DFT results

- tetragonal CuAl₂(101) deposited on monoclinic ZrO₂(111): r2SCAN+rVV10 shortest distance across 1.76 Å, interface dipole 1.32 eV
- BaIrAuSb₂ (P4/nmm): r2SCAN+rVV10 volume 24.3 Å³ per atom
- Ba₂O(SO₄) (C2/m): r2SCAN energy above hull 28 meV/atom, cohesive energy 5.16 eV/atom, density 4.54 g/cm³
- Ca₂Os₃Zn (P6₃/mmc): LDA net magnetic moment 0.00 μB per atom
- rhombohedral CaGa₂As₂(10-14) deposited on rhombohedral YOF(0001): r2SCAN+rVV10 work of separation 0.48 J/m², shortest distance across 2.35 Å, interface dipole 0.60 eV
- Bi₄Te₃Se₃ (Cm): r2SCAN+rVV10 and r2SCAN largest longitudinal e 0.20 C/m², largest longitudinal d 7.0 pC/N, largest shear d 12.1 pC/N, size of hydrostatic d 5.7 pC/N, largest longitudinal g 43.1 mV m/N, largest thickness coupling k2 0.8 %
- TiPdSi (Pnma): r2SCAN volume 14.7 Å³ per atom
- MgZrCd (P4/nmm): PET-OMat-S (machine-learned potential) formation energy -0.11 eV per atom
- wurtzite CuI (P63mc): r2SCAN + SOC undoped Seebeck coefficient with scattering by density of states (900 K) -919 μV/K
- cubic tricobalt tetroxide, cobalt–oxygen anti-site defect pair, charge: 0: r2SCAN+U (remark: ends as another defect, in which an exchanged atom lies far from the site that it was given) energy to exchange two nearby atoms 12.25 eV
- Mg₂Ni₅GaB₂ (P4/mbm): r2SCAN unscreened plasma energy of free electrons 3.96 eV, least unscreened plasma energy over polarisations 3.06 eV, lowest plasmon 15.03 eV, plasmonic quality −ε1/ε2 at 633 nm 0.22, sunlight absorbed by an opaque piece 40 %, daylight through a 10 nm film 32 %
- tetragonal calcium tungstate: r2SCAN elastic constant C33 134 GPa, elastic constant C44 33.5 GPa, elastic constant C66 41.7 GPa [experimental value: C33 = 125 GPa (scheelite, single crystal, 298 K), C44 = 34 GPa (single crystal, 293 K), C66 = 40.7 GPa (scheelite, single crystal, 298 K)]
- PbNp₂Br₈ (C2/m): r2SCAN+rVV10 formation energy -1.67 eV per atom
- Y2RuPt (P4/mmm): r2SCAN reflectance (450 nm) 43 %, reflectance (550 nm) 53 %, reflectance (633 nm) 56 %, reflectance (650 nm) 57 %
- NiCoGeO₄ (Fd-3m), randomly mixed alloy: r2SCAN+U mixing energy 1.6 meV/atom, interaction parameter 0.022 eV per shared site, net spin moment 0.00 μB/atom, density 5.93 g/cm³, volume above Vegard's law 0.0 %
- Ca₂Cu₄SnAs₃ (P-4m2): r2SCAN interband ε2 (0.5 eV) 30, interband ε2 (0.75 eV) 29, interband ε2 (1 eV) 17, interband ε2 (1.25 eV) 13, interband ε2 (1.5 eV) 8.9, interband ε2 (2 eV) 8.1
- yttrium pentaborate (YB₅O₉) (P2₁/c): r2SCAN elastic constant (C44) 65.8 GPa, elastic constant (C55) 50.3 GPa, elastic constant (C66) 56.3 GPa, elastic constant (C15) 14.7 GPa, elastic constant (C25) -6.1 GPa, elastic constant (C35) 7.0 GPa
- La₂Y₃Ir₂ (C2/m): r2SCAN states at the Fermi level per eV per atom of its element (La 5d) 1.32, states at the Fermi level per eV per atom of its element (La 4f) 0.11, states at the Fermi level per eV per atom of its element (Y 4d) 0.84, states at the Fermi level per eV per atom of its element (Ir 5d) 0.19
- La3FeC3 (Cmcm), (001) surface, 13.6 Å film: HSE12s computed band gap 0.00 eV
- TiWRe₂ (R-3m): PBEsol bulk modulus 302 GPa
- lanthanum oxytelluride (La₂O₂Te) (P6₃/mmc): r2SCAN mean Bader basin volume (La) 20.5 Å³, mean Bader basin volume (O) 16.1 Å³, mean Bader basin volume (Te) 40.4 Å³
- Ba₂RhNpS₆ (C2/m): HSE06 computed least direct gap 1.09 eV
- potassium nickel phosphate (KNiPO₄) (R-3): HSE06 sizes of the largest moments within atomic spheres (Ni) 1.74 μB
- Al₀.₈₁₂₅Ga₀.₁₈₇₅N/AlN heterojunction on a (0001) Al₀.₅Ga₀.₅N substrate: HSE06 + SOC (remark: this method failed a lab check: barrier for holes) hole barrier from the first layer into the second 0.062 eV
- Li2CaGeO4 (I-42m), Li on Ge's site: r2SCAN with HSE06 band edges zero phonon line (electron capture at charge -2) 2.46 eV, relaxation energy (electron capture at charge -2) 1.19 eV, mean phonon energy (electron capture at charge -2) 61 meV, lower bound on the Huang Rhys factor (electron capture at charge -2) 19.6, classical barrier to nonradiative capture (electron capture at charge -2) 0.34 eV, emission peak if radiative (electron capture at charge -2) 1.27 eV
- Sc4Ni3Al16 (P4/mmm): r2SCAN states at the Fermi level per eV per atom of its element (Sc 3d) 0.46, states at the Fermi level per eV per atom of its element (Ni 3d) 0.21, states at the Fermi level per eV per atom of its element (Al 3p) 0.13
- LaMnTeO₆ (C2/c): r2SCAN+U magnetisation 0.38 T
- Y₂BiGaS₆ (P2₁/m): r2SCAN+rVV10 elastic constant (C11) 61.0 GPa, elastic constant (C12) 14.5 GPa, elastic constant (C13) 15.4 GPa, elastic constant (C22) 106 GPa, elastic constant (C23) 23.8 GPa, elastic constant (C33) 65.9 GPa
- zircon-type lutetium phosphate (I4₁/amd): PBEsol (remark: without LO-TO splitting) highest zone-center phonon frequency 1048 cm⁻¹ [experimental value: highest zone-centre phonon = 1069 cm⁻¹ (single crystal, polarized micro-Raman at room temperature)]
- Hg₄BeS₅ (132) surface (I-4): r2SCAN surface energy 0.30 J/m²
- CuGaAl (P4₂/mmc): r2SCAN formation energy -0.16 eV per atom
- CH₅NO₂ (Pc), at 4 GPa: DD-RSH-CAM computed band gap 9.14 eV